Calculated properties

Crystal, Space group, System, measured, Functional, Remark, Result
Sn₂CdSe₂Te, "P3m1, no. 156", -, -, r2SCAN, -, mass density 6.374 g/cm³; mean nearest-neighbour distance 2.961 Å; a 4.288 Å; length of lattice vector c 10.40 Å; average of the 6 shortest interatomic distances from the Cd site 2.970 Å
Pt₂CsS₃, "R3̄m, no. 166", -, -, r2SCAN+rVV10, -, mass density 6.80 g/cm³; decomposition energy (negative if stable) -51 meV atom⁻¹; cohesive energy 4.53 eV/atom
TiZn4, I4/m, no spin, -, r2SCAN, -, mass density 7.01 g/cm³; cohesive energy 2.15 eV/atom; density of states at the Fermi energy 0.712 per eV per atom
HfGeO4, I41/a, -, -, r2SCAN, -, mass density 8.44 g/cm³; decomposition energy (negative if stable) -18 meV atom⁻¹; cohesive energy 6.43 eV/atom
CuLaOTe, P4/nmm, -, "a = 4.178 Å (single crystal, 153 K, single-crystal X-ray diffraction)", r2SCAN, -, mass density 7.029 g/cm³; mean nearest-neighbour distance 2.524 Å; a 4.175 Å; length of lattice vector c 9.378 Å; average of the 4 shortest interatomic distances from the La site 2.399 Å
amorphous Se₄₁Ge₃₈As₂₁, -, -, -, r2SCAN+rVV10, a learned potential made the glass, ρ 4.73 g/cm³
Pt₃W, "Pm3̄n, no. 223", -, -, r2SCAN, -, mass density 20.41 g/cm³; mean nearest-neighbour distance 2.575 Å; a 5.002 Å; average of the 14 shortest interatomic distances from the Pt site 2.906 Å
CsCl-type IrGa, Pm-3m, -, -, r2SCAN, -, mass density 15.69 g/cm³; decomposition energy (negative if stable) 11 meV atom⁻¹; cohesive energy 5.41 eV/atom; density of states at the Fermi energy 0.26 per eV per atom
Ga₃Zr₂C₄, "P6₃/mmc, no. 194", -, -, r2SCAN, -, mass density 6.52 g/cm³; decomposition energy (negative if stable) 252 meV atom⁻¹; cohesive energy 5.80 eV/atom; density of states at the Fermi energy 0.12 per eV per atom
Ga₂InSc₃, "P4/mmm, no. 123", -, -, r2SCAN, -, mass density 5.44 g/cm³
Ni₂La₂I, "C2/m, no. 12", -, -, r2SCAN, -, mass density 6.55 g/cm³; decomposition energy (negative if stable) -67 meV atom⁻¹; cohesive energy 4.47 eV/atom; density of states at the Fermi energy 0.54 per eV per atom
Nb₂TiO₆, "P4₂/mnm, no. 136", -, -, r2SCAN, -, mass density 5.37 g/cm³; decomposition energy (negative if stable) 29 meV atom⁻¹; cohesive energy 6.79 eV/atom
V₂BaO₆, "C222, no. 21", -, -, r2SCAN, -, mass density 3.92 g/cm³
Ni₄ScSb₂, "P4₂/mnm, no. 136", -, -, PBEsol, -, mass density 8.29 g/cm³; decomposition energy (negative if stable) 105 meV atom⁻¹; density of states at the Fermi energy 0.57 per eV per atom
BaLaVMoO6, F-43m, -, -, r2SCAN, -, mass density 6.83 g/cm³; decomposition energy (negative if stable) 82 meV atom⁻¹; cohesive energy 6.23 eV/atom; density of states at the Fermi energy 0.26 per eV per atom
NiSrH₃, "Pm3̄m, no. 221", -, -, r2SCAN, -, mass density 5.08 g/cm³; decomposition energy (negative if stable) 28 meV atom⁻¹; cohesive energy 3.15 eV/atom; density of states at the Fermi energy 0.18 per eV per atom